PbTi(BO3)2 [R-3] / harmonic phonons in HSE06 (as a correction to r²SCAN's) / S_vib (298 K, HSE06) 181 J/(mol K) / harmonic vibrational specific heat C_v at T = 298 K calculated with HSE06 161 J/(mol K) / upper-to-lower edge frequency ratio of the lowest phonon band gap (HSE06, 1 if no gap) 1.17 / highest zone-centre mode wavenumber from HSE06 neglecting LO/TO splitting 1244 cm-1 / frequency of the most unstable phonon mode in HSE06 (negative, or 0 if all modes are stable) 0 cm-1 / minimum Γ-point optical mode frequency with the HSE06 hybrid functional (imaginary modes negative) 58 cm-1
orthorhombic Ca3Sn2O7 [Cmc21, no. 36] / harmonic phonons in HSE06 (as a correction to r²SCAN's) / S_vib (298 K, HSE06) 238 J/(mol K) / harmonic vibrational specific heat C_v at T = 298 K calculated with HSE06 238 J/(mol K) / upper-to-lower edge frequency ratio of the lowest phonon band gap (HSE06, 1 if no gap) 1.09 / highest zone-centre mode wavenumber from HSE06 neglecting LO/TO splitting 723 cm-1 / frequency of the most unstable phonon mode in HSE06 (negative, or 0 if all modes are stable) 0 cm-1 / minimum Γ-point optical mode frequency with the HSE06 hybrid functional (imaginary modes negative) 97 cm-1
orthorhombic Ba2ZnAs2 [Ibam, no. 72] / harmonic phonons in HSE06 (as a correction to r²SCAN's) / S_vib (298 K, HSE06) 218.5 J/(mol K) / harmonic vibrational specific heat C_v at T = 298 K calculated with HSE06 121.5 J/(mol K) / upper-to-lower edge frequency ratio of the lowest phonon band gap (HSE06, 1 if no gap) 1 / highest zone-centre mode wavenumber from HSE06 neglecting LO/TO splitting 194 cm-1 / frequency of the most unstable phonon mode in HSE06 (negative, or 0 if all modes are stable) 0 cm-1 / minimum Γ-point optical mode frequency with the HSE06 hybrid functional (imaginary modes negative) 63 cm-1
γ-TeO2 [P212121, no. 19] / harmonic phonons in HSE06 (as a correction to r²SCAN's) / S_vib (298 K, HSE06) 70.8 J/(mol K) / harmonic vibrational specific heat C_v at T = 298 K calculated with HSE06 58.2 J/(mol K) / upper-to-lower edge frequency ratio of the lowest phonon band gap (HSE06, 1 if no gap) 1.08 / highest zone-centre mode wavenumber from HSE06 neglecting LO/TO splitting 843 cm-1 / frequency of the most unstable phonon mode in HSE06 (negative, or 0 if all modes are stable) 0 cm-1 / minimum Γ-point optical mode frequency with the HSE06 hybrid functional (imaginary modes negative) 53 cm-1 [experiment: TeO2 (P41212): standard entropy = 73.7 J/(mol K) (298 K), heat capacity = 63.9 J/(mol K) (298 K), highest zone-centre phonon = 786 cm⁻¹ (at 85 K, by Raman scattering, on a single crystal)]